Computed values

compound & symmetry & functional & result & experimental value \\
\hline
cubic NbTi$_3$N & Pm-3m & DFT (r2SCAN) & E$_{hull}$ 67 meV atom⁻¹; E$_{coh}$ 5.86 eV atom⁻¹; N(E$_F$) 0.55 per eV per atom; bare Sommerfeld coefficient 6.45 mJ/(mol K²); calculated density 5.75 g/cm^3 & - \\
orthorhombic ScLa$_3$Se$_4$ & Cmmm & r²SCAN+rVV10 & E$_{hull}$ 58 meV atom⁻¹; E$_{coh}$ 5.58 eV atom⁻¹; N(E$_F$) 0.60 per eV per atom; bare Sommerfeld coefficient 11.28 mJ/(mol K²); calculated density 6.17 g/cm^3 & - \\
VRh3Ge2 & Imma & DFT (r2SCAN) & E$_{hull}$ 69 meV atom⁻¹; E$_{coh}$ 5.27 eV atom⁻¹; N(E$_F$) 0.34 per eV per atom; bare Sommerfeld coefficient 4.80 mJ/(mol K²); calculated density 10.05 g/cm^3 & - \\
tetragonal Cu$_{15}$PtNi$_4$ & P4/mmm & DFT (r2SCAN) & E$_{hull}$ 33 meV atom⁻¹; E$_{coh}$ 4.14 eV atom⁻¹; N(E$_F$) 0.52 per eV per atom; bare Sommerfeld coefficient 24.6 mJ/(mol K²); calculated density 10.06 g/cm^3; formation energy E$_f$ calculated with spin–orbit coupling (SOC) 0.000 eV atom⁻¹ & - \\
orthorhombic AuPt$_2$Mg$_8$ & Immm & DFT (r2SCAN) & E$_{hull}$ 29 meV atom⁻¹; E$_{coh}$ 3.15 eV atom⁻¹; N(E$_F$) 0.32 per eV per atom; bare Sommerfeld coefficient 8.5 mJ/(mol K²); calculated density 6.39 g/cm^3; formation energy E$_f$ calculated with spin–orbit coupling (SOC) -0.553 eV atom⁻¹ & - \\
monoclinic Al$_{11}$RhBa & C2/m & DFT (r2SCAN) & E$_{hull}$ 77 meV atom⁻¹; E$_{coh}$ 3.87 eV atom⁻¹; N(E$_F$) 0.35 per eV per atom; bare Sommerfeld coefficient 10.8 mJ/(mol K²); calculated density 3.84 g/cm^3 & - \\
tetragonal Rh$_4$SrAs$_2$ & P4$_2$/mnm & DFT (r2SCAN) & E$_{hull}$ 18 meV atom⁻¹; E$_{coh}$ 4.84 eV atom⁻¹; N(E$_F$) 0.56 per eV per atom; bare Sommerfeld coefficient 9.31 mJ/(mol K²); calculated density 9.19 g/cm^3 & - \\
tetragonal Zn$_2$CuIr & I4/mmm & DFT (r2SCAN) & E$_{hull}$ 22 meV atom⁻¹; E$_{coh}$ 3.70 eV atom⁻¹; N(E$_F$) 0.26 per eV per atom; bare Sommerfeld coefficient 2.44 mJ/(mol K²); calculated density 12.26 g/cm^3; formation energy E$_f$ calculated with spin–orbit coupling (SOC) -0.197 eV atom⁻¹ & - \\
orthorhombic ZnNiBa & Pnma & DFT (r2SCAN) & E$_{hull}$ 102 meV atom⁻¹; N(E$_F$) 0.39 per eV per atom; bare Sommerfeld coefficient 2.76 mJ/(mol K²); calculated density 5.43 g/cm^3 & - \\
Y2ScCu4Si4 & Immm & DFT (r2SCAN) & E$_{hull}$ 34 meV atom⁻¹; E$_{coh}$ 4.87 eV atom⁻¹; N(E$_F$) 0.19 per eV per atom; bare Sommerfeld coefficient 5.1 mJ/(mol K²); calculated density 5.50 g/cm^3 & - \\
rhombohedral TaCaAs$_2$ & R-3m & DFT (r2SCAN) & E$_{hull}$ 69 meV atom⁻¹; E$_{coh}$ 4.84 eV atom⁻¹; N(E$_F$) 0.49 per eV per atom; bare Sommerfeld coefficient 4.64 mJ/(mol K²); calculated density 7.29 g/cm^3; formation energy E$_f$ calculated with spin–orbit coupling (SOC) -0.890 eV atom⁻¹ & - \\
tetragonal Pt$_6$CrMg & P4/mmm & DFT (r2SCAN) & E$_{hull}$ 0.0 meV atom⁻¹; E$_{coh}$ 5.39 eV atom⁻¹; N(E$_F$) 1.15 per eV per atom; bare Sommerfeld coefficient 21.76 mJ/(mol K²); calculated density 17.28 g/cm^3; formation energy E$_f$ calculated with spin–orbit coupling (SOC) -0.463 eV atom⁻¹ & - \\
hexagonal InCa$_2$ & P6$_3$/mmc & DFT (r2SCAN) & E$_{hull}$ 26 meV atom⁻¹; E$_{coh}$ 2.63 eV atom⁻¹; N(E$_F$) 1.16 per eV per atom; bare Sommerfeld coefficient 8.22 mJ/(mol K²); calculated density 3.40 g/cm^3 & - \\
orthorhombic CuCaSrSe$_3$ & Cmcm & r²SCAN+rVV10 & E$_{hull}$ 94 meV atom⁻¹; E$_{coh}$ 4.28 eV atom⁻¹; N(E$_F$) 0.66 per eV per atom; bare Sommerfeld coefficient 9.36 mJ/(mol K²); calculated density 4.84 g/cm^3 & - \\
monoclinic EuVP$_2$O$_8$ & C2/m & r²SCAN+U & E$_{hull}$ 9 meV atom⁻¹; N(E$_F$) 0.70 per eV per atom; bare Sommerfeld coefficient 19.7 mJ/(mol K²); calculated density 4.43 g/cm^3 & - \\
monoclinic Ga$_5$Au$_2$Ti$_4$ & P2/m & DFT (r2SCAN) & E$_{hull}$ 48 meV atom⁻¹; E$_{coh}$ 4.07 eV atom⁻¹; N(E$_F$) 0.44 per eV per atom; bare Sommerfeld coefficient 11.3 mJ/(mol K²); calculated density 8.70 g/cm^3; formation energy E$_f$ calculated with spin–orbit coupling (SOC) -0.465 eV atom⁻¹ & - \\
tetragonal InRh$_2$U$_2$ & P4/mbm & DFT (r2SCAN) & E$_{hull}$ 23 meV atom⁻¹; E$_{coh}$ 5.41 eV atom⁻¹; N(E$_F$) 0.92 per eV per atom; bare Sommerfeld coefficient 10.85 mJ/(mol K²); calculated density 12.56 g/cm^3; formation energy E$_f$ calculated with spin–orbit coupling (SOC) -0.605 eV atom⁻¹ & Sommerfeld coefficient 280 mJ/(mol K²) \\
Na3MnCr2Te6 & C2/m & r²SCAN+rVV10 & E$_{hull}$ 24 meV atom⁻¹; E$_{coh}$ 3.17 eV atom⁻¹; N(E$_F$) 0.38 per eV per atom; bare Sommerfeld coefficient 10.7 mJ/(mol K²); calculated density 5.26 g/cm^3; formation energy E$_f$ calculated with spin–orbit coupling (SOC) -0.722 eV atom⁻¹ & - \\
cubic Co$_4$Yb$_3$Ge$_{13}$ & Pm-3n & DFT (r2SCAN) & E$_{hull}$ 56 meV atom⁻¹; E$_{coh}$ 4.04 eV atom⁻¹; N(E$_F$) 0.60 per eV per atom; bare Sommerfeld coefficient 28.2 mJ/(mol K²); calculated density 8.57 g/cm^3; formation energy E$_f$ calculated with spin–orbit coupling (SOC) -0.280 eV atom⁻¹ & - \\
monoclinic Bi$_3$Au$_2$ & P2$_1$/m & r²SCAN+rVV10 & E$_{hull}$ 41 meV atom⁻¹; E$_{coh}$ 3.02 eV atom⁻¹; N(E$_F$) 0.43 per eV per atom; bare Sommerfeld coefficient 5.10 mJ/(mol K²); calculated density 12.2 g/cm^3; formation energy E$_f$ calculated with spin–orbit coupling (SOC) 0.062 eV atom⁻¹ & - \\
monoclinic Pd$_3$NiTi$_2$ZrAs$_4$ & Pm & DFT (r2SCAN) & E$_{hull}$ 27 meV atom⁻¹; E$_{coh}$ 4.74 eV atom⁻¹; N(E$_F$) 0.16 per eV per atom; bare Sommerfeld coefficient 4.3 mJ/(mol K²); calculated density 7.84 g/cm^3 & - \\
Y2MgSb4 & P-4m2 & r²SCAN+rVV10 & E$_{hull}$ 67 meV atom⁻¹; E$_{coh}$ 3.95 eV atom⁻¹; N(E$_F$) 0.25 per eV per atom; bare Sommerfeld coefficient 4.20 mJ/(mol K²); calculated density 5.84 g/cm^3; formation energy E$_f$ calculated with spin–orbit coupling (SOC) -0.855 eV atom⁻¹ & - \\
monoclinic Bi$_3$Se$_4$ & C2/m & r²SCAN+rVV10 & E$_{hull}$ 110 meV atom⁻¹; E$_{coh}$ 2.94 eV atom⁻¹; N(E$_F$) 0.31 per eV per atom; bare Sommerfeld coefficient 5.11 mJ/(mol K²); calculated density 7.25 g/cm^3; formation energy E$_f$ calculated with spin–orbit coupling (SOC) -0.238 eV atom⁻¹ & Bi3Se4 (R-3m): formation enthalpy -204.5 kJ/mol, or -0.3028 eV/atom (powder, 298 K, EMF of concentration cells) \\
BaLaIr4Ge4 & P4/mmm & DFT (r2SCAN) & E$_{hull}$ 28 meV atom⁻¹; E$_{coh}$ 5.76 eV atom⁻¹; N(E$_F$) 0.50 per eV per atom; bare Sommerfeld coefficient 11.7 mJ/(mol K²); calculated density 11.13 g/cm^3; formation energy E$_f$ calculated with spin–orbit coupling (SOC) -0.739 eV atom⁻¹ & - \\
tetragonal Pu$_2$K$_3$O$_7$ & I4/mmm & DFT (r2SCAN) & E$_{hull}$ 49 meV atom⁻¹; E$_{coh}$ 4.97 eV atom⁻¹; N(E$_F$) 0.23 per eV per atom; bare Sommerfeld coefficient 6.6 mJ/(mol K²); calculated density 6.02 g/cm^3; formation energy E$_f$ calculated with spin–orbit coupling (SOC) -2.635 eV atom⁻¹ & - \\
CeFeSi2 & P-1 & DFT (r2SCAN) & E$_{hull}$ 0.0 meV atom⁻¹; E$_{coh}$ 5.09 eV atom⁻¹; N(E$_F$) 0.67 per eV per atom; bare Sommerfeld coefficient 6.32 mJ/(mol K²); calculated density 6.12 g/cm^3 & - \\
hexagonal Sn$_2$PdMg$_6$ & P-62m & DFT (r2SCAN) & E$_{hull}$ 43 meV atom⁻¹; E$_{coh}$ 2.63 eV atom⁻¹; N(E$_F$) 0.34 per eV per atom; bare Sommerfeld coefficient 7.29 mJ/(mol K²); calculated density 4.24 g/cm^3; formation energy E$_f$ calculated with spin–orbit coupling (SOC) -0.306 eV atom⁻¹ & - \\
tetragonal Pd$_{12}$RhMn$_3$ & P4/mmm & DFT (r2SCAN) & E$_{hull}$ 29 meV atom⁻¹; E$_{coh}$ 4.28 eV atom⁻¹; N(E$_F$) 0.78 per eV per atom; bare Sommerfeld coefficient 29.4 mJ/(mol K²); calculated density 10.81 g/cm^3 & - \\
monoclinic Y$_6$GeSi$_2$Te$_3$ & C2/m & r²SCAN+rVV10 & E$_{hull}$ 11 meV atom⁻¹; E$_{coh}$ 5.29 eV atom⁻¹; N(E$_F$) 0.11 per eV per atom; bare Sommerfeld coefficient 3.2 mJ/(mol K²); calculated density 5.29 g/cm^3; formation energy E$_f$ calculated with spin–orbit coupling (SOC) -1.346 eV atom⁻¹ & - \\
Mg2Pt3As & R-3m & DFT (r2SCAN) & E$_{hull}$ 131 meV atom⁻¹; E$_{coh}$ 4.54 eV atom⁻¹; N(E$_F$) 0.32 per eV per atom; bare Sommerfeld coefficient 4.56 mJ/(mol K²); calculated density 11.71 g/cm^3; formation energy E$_f$ calculated with spin–orbit coupling (SOC) -0.623 eV atom⁻¹ & - \\
monoclinic Pd$_6$Fe$_2$Mn & C2/m & DFT (r2SCAN) & E$_{hull}$ 46 meV atom⁻¹; E$_{coh}$ 4.34 eV atom⁻¹; N(E$_F$) 0.57 per eV per atom; bare Sommerfeld coefficient 12.15 mJ/(mol K²); calculated density 10.24 g/cm^3 & - \\
hexagonal AgMgBa & P-62m & DFT (r2SCAN) & E$_{hull}$ 23 meV atom⁻¹; E$_{coh}$ 2.40 eV atom⁻¹; N(E$_F$) 0.80 per eV per atom; bare Sommerfeld coefficient 5.61 mJ/(mol K²); calculated density 4.78 g/cm^3 & - \\